{"compound": "La4S2TeSeH4", "space_group": "C2/m", "system": "+1.5% biaxial strain in the (010) plane, other dimensions held", "method": "GGA-PBEsol", "remark": "without LO-TO splitting", "maximum zone-center phonon frequency (no LO-TO splitting) [cm⁻¹]": 1040}
{"compound": "zinc-blende CdTe", "space_group": "F-43m", "system": "+2.25% shear strain between [001] and [110]", "lab value": "unstrained CdTe (F-43m): highest zone-centre phonon 141 cm⁻¹ (Raman scattering)", "method": "GGA-PBEsol", "remark": "without LO-TO splitting", "maximum zone-center phonon frequency (no LO-TO splitting) [cm⁻¹]": 142}